Simulation summary

1. intermetallic Cs3K2AuBi2 in R-3m: r2SCAN+rVV10 calculated smallest direct gap 1.40 eV, calculated band gap with SOC 0.58 eV
2. CrCl3 in C2/m: HSE06+D3 (remark: D3 may have made this false) calculated smallest direct gap 3.95 eV [observed: optical gap 3.1 eV (monoclinic layered, optical transmission)]